Calculated properties

| crystal | symmetry | case | theory | remark | result | expt. |
|---|---|---|---|---|---|---|
| NiAs-type VP | - | - | DFT-LDA | - | density of states within about 0.2 eV of the Fermi level 0.602 states/eV per atom | - |
| VTa₃C₂ | P3m1, trigonal | - | DFT-LDA | - | density of states within about 0.2 eV of the Fermi level 0.342 states/eV per atom | - |
| TiZrMo₂N₄ | P4mm, tetragonal | - | DFT (PBEsol) | - | density of states within about 0.2 eV of the Fermi level 0.619 states/eV per atom | - |
| HfTe₂ | P3̄m1, trigonal | uniaxial strain ∥ [11̄00]: -3% | LDA+SOC | - | density of states within about 0.2 eV of the Fermi level 0.335 states/eV per atom; mean Fermi velocity 5.284 10⁵ m/s | - |
| omega-phase Ti | - | - | DFT (PBEsol) | - | density of states within about 0.2 eV of the Fermi level 0.953 states/eV per atom; mean Fermi velocity 2.329 10⁵ m/s; shear modulus (Hill average) 63.83 GPa; Young's modulus (Hill average) 162.6 GPa; energy relative to the hcp structure -13.81 meV/atom; Poisson's ratio (Hill average) 0.273 | shear modulus 60 GPa (polycrystal, resonant ultrasound), Young's modulus 152 GPa (polycrystal, resonant ultrasound); Ti (P63/mmc): Poisson's ratio 0.34 (>99% purity) |
| B2 CdAg | - | +2.4% strain along the [111] axis, no transverse cell relaxation | r2SCAN meta-GGA | - | density of states within about 0.2 eV of the Fermi level 0.244 states/eV per atom; mean Fermi velocity 15.99 10⁵ m/s; Drude plasma energy (mean over directions) 9.250 eV; Drude plasma energy (in the basal plane) 9.235 eV; Drude plasma energy (along c) 9.280 eV; resistivity times mean free path, ρλ (mean over directions) 9.117 10⁻¹⁶ Ω m² | - |
| Pt | - | biaxially strained by +1.2% in the (001) plane | DFT (PBE) | - | density of states within about 0.2 eV of the Fermi level 1.883 states/eV per atom; mean Fermi velocity 4.082 10⁵ m/s; energy relative to the unstrained cell 3.350 meV/atom; mean in-plane stress, positive in tension 2.582 GPa | - |
| SrSi₂ | P6/mmm, hexagonal | - | r²SCAN+D3(BJ)-ATM | - | density of states within about 0.2 eV of the Fermi level 0.540 states/eV per atom; mean Fermi velocity 6.629 10⁵ m/s | - |
| TaHfVS₆ | P3m1, trigonal | uniaxial strain ∥ [11̄00]: +2% | DFT (PBE) | - | density of states within about 0.2 eV of the Fermi level 0.347 states/eV per atom; spin polarisation near the Fermi level 43.41 %; largest spin moment on one atom 1.435 μB | - |
| Ga₂IrLi | Fm3̄m, cubic | at 12 gigapascals | r2SCAN meta-GGA | - | density of states within about 0.2 eV of the Fermi level 0.322 states/eV per atom; mean Fermi velocity 9.220 10⁵ m/s | - |
| cubic Laves phase V₂Zr | - | - | DFT (PBE) | - | density of states within about 0.2 eV of the Fermi level 2.082 states/eV per atom | - |
| D022 TiAl3 | I4/mmm | - | DFT-LDA | - | density of states within about 0.2 eV of the Fermi level 0.440 states/eV per atom; mean Fermi velocity 4.545 10⁵ m/s | - |
| Ta₂B | P3̄m1, trigonal | in the Ta₂C lattice | r2SCAN meta-GGA | - | density of states within about 0.2 eV of the Fermi level 0.611 states/eV per atom; mean Fermi velocity 4.471 10⁵ m/s; Drude plasma energy (mean over directions) 5.241 eV; Drude plasma energy (in the basal plane) 5.622 eV; Drude plasma energy (along c) 4.380 eV; resistivity times mean free path, ρλ (mean over directions) 8.908 10⁻¹⁶ Ω m² | - |
| Al₂TaTi | Pmmm, orthorhombic | - | DFT (PBEsol) | - | density of states within about 0.2 eV of the Fermi level 0.632 states/eV per atom; mean Fermi velocity 4.118 10⁵ m/s; shear modulus (Hill average) 72.20 GPa; Young's modulus (Hill average) 185.5 GPa; Poisson's ratio (Hill average) 0.284; longitudinal speed of sound in a polycrystal 5.720 km/s | - |
| Nb3MoN4 | P-6m2 | - | r2SCAN meta-GGA | - | density of states within about 0.2 eV of the Fermi level 0.255 states/eV per atom; shear modulus (Hill average) 192.4 GPa; Young's modulus (Hill average) 485.5 GPa; elastic constant C11 618.8 GPa; elastic constant C12 220.5 GPa; elastic constant C13 181.9 GPa | - |
| AuLaGe | P6₃mc, hexagonal | biaxially strained by +1.5% in the (0001) plane | DFT-LDA | doubtful | density of states within about 0.2 eV of the Fermi level 0.103 states/eV per atom | - |
| Ga₂Ca | R3̄m, rhombohedral | in the CaSi₂ lattice | DFT (PBEsol) | - | density of states within about 0.2 eV of the Fermi level 0.790 states/eV per atom; mean Fermi velocity 5.256 10⁵ m/s | - |
| B2 CuPd | - | biaxially strained by -2.4% in the (001) plane | DFT (PBE) | doubtful | density of states within about 0.2 eV of the Fermi level 0.694 states/eV per atom | - |
| SnSeTe | - | sheet, two layers, parallel, Te over Se | PBE+D3(BJ) | - | density of states within about 0.2 eV of the Fermi level 0.413 states/eV per atom; binding energy of the two layers 0.233 J/m² | - |
| SnAuAg | R3m, rhombohedral | - | r2SCAN meta-GGA | - | density of states within about 0.2 eV of the Fermi level 0.309 states/eV per atom; mean Fermi velocity 9.445 10⁵ m/s | - |
| CrB-type CaSi | Cmcm | - | r2SCAN meta-GGA | - | density of states within about 0.2 eV of the Fermi level 0.369 states/eV per atom; mean Fermi velocity 3.572 10⁵ m/s; Drude plasma energy (mean over directions) 2.709 eV; resistivity times mean free path, ρλ (mean over directions) 31.34 10⁻¹⁶ Ω m² | - |
| IrSe2 | P42/mnm | - | DFT (PBE) | - | density of states within about 0.2 eV of the Fermi level 1.131 states/eV per atom | - |
| rock salt LaS | Fm3̄m, cubic | biaxially strained by +2% in the (001) plane | rev-vdW-DF2 | - | density of states within about 0.2 eV of the Fermi level 0.612 states/eV per atom; mean Fermi velocity 6.510 10⁵ m/s; Drude plasma energy (mean over directions) 5.530 eV; Drude plasma energy (in the basal plane) 5.447 eV; Drude plasma energy (along c) 5.693 eV; resistivity times mean free path, ρλ (mean over directions) 11.53 10⁻¹⁶ Ω m² | - |
| ScC₂ | P6/mmm, hexagonal | - | DFT (PBEsol) | - | density of states within about 0.2 eV of the Fermi level 0.338 states/eV per atom; mean Fermi velocity 6.507 10⁵ m/s; shear modulus (Hill average) 168.6 GPa; Young's modulus (Hill average) 415.8 GPa; elastic constant C11 567.6 GPa; elastic constant C12 136.8 GPa | - |
| B2 AuMg | - | - | r2SCAN meta-GGA | - | density of states within about 0.2 eV of the Fermi level 0.259 states/eV per atom; mean Fermi velocity 13.65 10⁵ m/s; Drude plasma energy (mean over directions) 8.977 eV; resistivity times mean free path, ρλ (mean over directions) 8.853 10⁻¹⁶ Ω m² | - |
| Pt2Ge3 | P-3m1 | - | DFT-LDA | - | density of states within about 0.2 eV of the Fermi level 0.472 states/eV per atom | - |
| NbTiCN | Pmm2, orthorhombic | - | WC | - | density of states within about 0.2 eV of the Fermi level 0.752 states/eV per atom; mean Fermi velocity 2.580 10⁵ m/s | - |
| FeBr₂ | - | ultrathin sheet, bilayer, parallel stacking, Br above subsurface Br | rev-vdW-DF2 | - | density of states within about 0.2 eV of the Fermi level 0.952 states/eV per atom; spin polarisation near the Fermi level -100 %; largest spin moment on one atom 3.452 μB | - |
| (110) Mo₂W₃ surface | C2/m, monoclinic | t_film = 12.6 Å | DFT (PBEsol) | - | density of states within about 0.2 eV of the Fermi level 0.736 states/eV per atom | - |
| SnPdMgLi | F4̄3m, cubic | - | LDA (VWN) | - | density of states within about 0.2 eV of the Fermi level 0.270 states/eV per atom; mean Fermi velocity 9.765 10⁵ m/s | - |
| C15 Ni₂La | - | - | DFT-LDA | - | density of states within about 0.2 eV of the Fermi level 0.587 states/eV per atom; shear modulus (Hill average) 36.84 GPa; Young's modulus (Hill average) 100.9 GPa; elastic constant C11 170.3 GPa; elastic constant C12 109.1 GPa; elastic constant C44 41.72 GPa | - |
| rock salt LuS | - | biaxially strained by -0.75% in the (001) plane | DFT (PBEsol) | - | density of states within about 0.2 eV of the Fermi level 0.398 states/eV per atom; mean Fermi velocity 9.661 10⁵ m/s; Drude plasma energy (mean over directions) 7.517 eV; Drude plasma energy (in the basal plane) 7.541 eV; Drude plasma energy (along c) 7.468 eV; resistivity times mean free path, ρλ (mean over directions) 9.036 10⁻¹⁶ Ω m² | - |